With DFT (LDA), we obtain for scandium indium nitride (ScInN₂) in I4₁/amd a crystal density of 6.701 g/cm3, an average nearest-neighbor distance ⟨d_NN⟩ of 2.213 angstrom, a unit-cell parameter a of 4.546 angstrom, a unit cell dimension c of 9.008 angstrom and a minimum distance from In to any other atom of 2.274 angstrom.

With rev-vdW-DF2, we obtain for mercury oxide (Hg₂O) in C2/c an atomic volume of 20 Å³ per atom.

Calculations on AlBNP in P3m1 (+1% [112̄0] uniaxial strain) with DFT-PBEsol yield a unit-cell parameter a of 3.157 angstrom, a unit cell dimension c of 5.297 angstrom, a crystal density of 2.987 g/cm3, an average nearest-neighbor distance ⟨d_NN⟩ of 1.767 angstrom, a min. B–1NN distance of 1.594 angstrom and a longest B bond length in the first coordination shell of 1.594 angstrom.

With PET-OMAD-S (machine-learned potential), we obtain for intermetallic AgAl₃ in I4/mmm a formation energy from the elements of 0.0 eV/atom.

Calculations on wurtzite ZnO in P6₃mc (uniaxial ε_[0001] = +2.25%, ε_⊥ = 0) with WC (remark: without LO-TO splitting) yield a maximum zone-center phonon frequency (no LO-TO splitting) of 528 cm^-1. In the lab, ZnO (P63mc) shows a highest zone-centre phonon of 552 cm⁻¹ (the silent B1 mode, at 10 K, by inelastic neutron scattering, on a single crystal).

Calculations on a neutral H-site vacancy (V_H) (site 1 of 2) in wurtzite H₄NF (36 atoms per supercell) with DFT-r2SCAN yield a mean radial shift ⟨Δr⟩ of the defect's first neighbours (negative if inward) of 0.106 angstrom and a maximum host-atom displacement of 0.238 angstrom.

Calculations on platinum arsenide (PtAs₂) in Pa3̄ with HSE03 yield a computed band-gap energy of 0.6 eV. Experiment gives PtAs2 (Pa-3) a band gap of 0.8 eV (thermal gap).

Calculations on GeTiO4 in P-4m2 with rigid-ion Morse (force field) (remark: doubtful: it relaxed to a cell whose proportions differ from the given one's by over 8%) yield an atomic volume of 11 Å³ per atom.

With DFT-r2SCAN, we obtain for barium actinium niobium oxide (Ba₅Ac₂Nb₁₆O₄₀) in P2/m (spin-unpolarized) a formation energy from the elements of -3.0 eV/atom.

Calculations on Cs₂Hg₃Po₄ in C222 with r²SCAN+rVV10 yield a magnetic moment of 0.0 μ_B/atom.

With DFT-PBE, we obtain for zirconium tantalum germanide (ZrTaGe₂) in R3̄m a formation energy from the elements of -0.3 eV/atom.

With DFT-PBEsol, we obtain for USbSe in P4/nmm a f → unoccupied band transition energy within Hubbard-I of 1.0 eV.